Simulation summary

crystal	symmetry	case	theory	remark	result	measured
amorphous Te40Se36Ge24	-	-	r2SCAN+rVV10	a learned potential made the glass; this method failed its lab check; its conductivities tend to be low	Allen-Feldman thermal conductivity at 100 K 0.114 W m-1 K-1; Allen-Feldman thermal conductivity at 150 K 0.118 W m-1 K-1; Allen-Feldman thermal conductivity at 200 K 0.120 W m-1 K-1; Allen-Feldman thermal conductivity at 250 K 0.121 W m-1 K-1; Allen-Feldman thermal conductivity at 400 K 0.123 W m-1 K-1; Allen-Feldman thermal conductivity at 500 K 0.123 W m-1 K-1	-
SrZn2N2	C2/m	-	r2SCAN shifted to the HSE06 gap	-	calculated absorption onset energy minus bandgap 0.06 eV; direct-transition absorption onset at α = 10 × 10⁴ cm⁻¹ 3.02 eV; direct absorption coefficient at 589 nm 5.0 per μm; ideal solar cell efficiency η (thickness L = 0.5 μm, direct absorption) 27.7 %	-
Cu2N2C2SO	Pm	-	TASK	-	conduction-band effective mass 0.99 m₀	-
Zr2At3Cl3	Amm2	-	r2SCAN+rVV10	-	calculated Eg^dir 0.36 eV; bandgap calculated with spin–orbit coupling (SOC) 0.21 eV; calculated SOC-corrected minimum direct gap 0.35 eV	-
C11H12Cl2	P-1	-	r2SCAN+rVV10	-	electron effective mass at 12° from [011] 1.4 m₀; electron effective mass at 15° from [01−1] 4.4 m₀; electron effective mass m* along a direction tilted 16° from the reciprocal axis a* 7.4 m₀	-
La3Ga2AlCr2O12	I-42d	-	r2SCAN meta-GGA	-	formation energy -3.0 eV atom⁻¹	-
LiVSeS	P-3m1	-	r2SCAN meta-GGA	-	me* (∥ ab) 1.6 m₀	-
HfZrSnTe6	P3m1	-	HSE12s+SOC	-	calculated band gap 0.0 eV	-
HfW2O8	P213	-	r2SCAN meta-GGA	signs depend on the cell's orientation	optical-phonon contribution to the Pockels tensor element r41 -0.44 pm/V	-
CdGa4Sb4Se	R3m	-0.8% biaxial strain parallel to (0001)	HSE06 hybrid DFT	-	cell volume per atom 29 Å³/atom	-
BaBi6O4(PO4)4	P-1	free carriers (electrons)	r2SCAN+SOC	-	Seebeck coefficient (1e+18 cm⁻³ doping, 300 K) -690 uV/K; Seebeck coefficient (1e+19 cm⁻³ doping, 300 K) -492 uV/K; Seebeck coefficient (1e+20 cm⁻³ doping, 300 K) -294 uV/K; Seebeck coefficient (1e+21 cm⁻³ doping, 300 K) -97 uV/K	-
LiCl(100) with a ScB12(100) overlayer	-	-	r2SCAN+rVV10 with HSE06 band edges	this method failed a lab check: a barrier's change between two metals on one substrate	φBn 3.67 eV; φBp 4.23 eV	-
ScAg4	I4/m	-	r2SCAN meta-GGA	-	cell volume per atom 18 Å³/atom	volume = 17.58 Å³/atom (diffraction)
RbBF4	Pnma	-	r2SCAN meta-GGA	-	shear modulus 7.2 GPa; elastic modulus (E) 19.2 GPa; negative ratio of transverse to axial strain 0.34; calculated density 3.15 g/cm3; hydrostatic bulk modulus 20.2 GPa; universal elastic anisotropy index 2.0	-
Ta2C(0001) on cubic CdS(111)A	-	-	r2SCAN+rVV10	-	minimum interfacial distance 2.44 Å; interface dipole potential 1.09 eV	-
Co3NiAl8	Pm-3m	-	PET-OMat-S (machine-learned potential)	-	formation energy -0.3 eV atom⁻¹	-
Ba3Cd2P4	C2/m	-	PET-OMat-S (machine-learned potential)	without LO-TO splitting	highest Γ-point phonon frequency 328 1/cm	-
cubic SrZrO3(100)/tetragonal BaTiO3(100) heterojunction	-	-	r2SCAN+rVV10 with HSE06 band edges	-	band offset VBM(film) − VBM(substrate) -0.16 eV; band offset CBM(film) − CBM(substrate) 1.40 eV	-
NiGa2S4	P-3m1	-	r2SCAN+rVV10	-	largest phonon frequency in the Brillouin zone 459 1/cm; phonon band centre 233 1/cm; first-moment Debye temperature 446 K; width of the widest forbidden frequency range between phonon bands 42 1/cm; zero-point vibrational energy 43.3 meV per atom; cv at 298 K 0.475 J/(g K)	-
Ho3Os	Pnma	-	r2SCAN meta-GGA	-	average Bader charge of Ho 0.97 e; average Bader charge of Os -2.90 e	-
CrFePt6	P4/mmm	-	DFT (PBEsol)	-	magnetization M 0.9 Bohr magnetons per atom	-
BaTi4O9	Pmmn	chlorine on the oxygen site (Cl_O), reduced coordinates (0.25, 0.6, 0.94), position 4e	DD-RSH-CAM	further charges may be stable	ZPL energy for hole capture by the 0 charge state 4.02 eV; Franck–Condon shift for hole capture at charge 0 1.10 eV; mean phonon energy ħω for hole capture at q = 0 84 meV; lower bound to the Huang-Rhys S factor for hole capture at a centre in charge state 0 13.1; classical NMP hole-capture barrier (initial charge state 0) 1.94 eV; photoluminescence peak energy for radiative recombination of a valence-band hole with the defect in charge state 0 2.92 eV	-
C22H14Cl2O	Pc	-	r2SCAN+rVV10	-	hole eff. mass (a direction) 0.79 m₀	-
NaYCoWO6	P21	-	r2SCAN+U	-	magnitude of the spin contribution to the cobalt magnetic moment in the presence of SOC 2.61 μB	-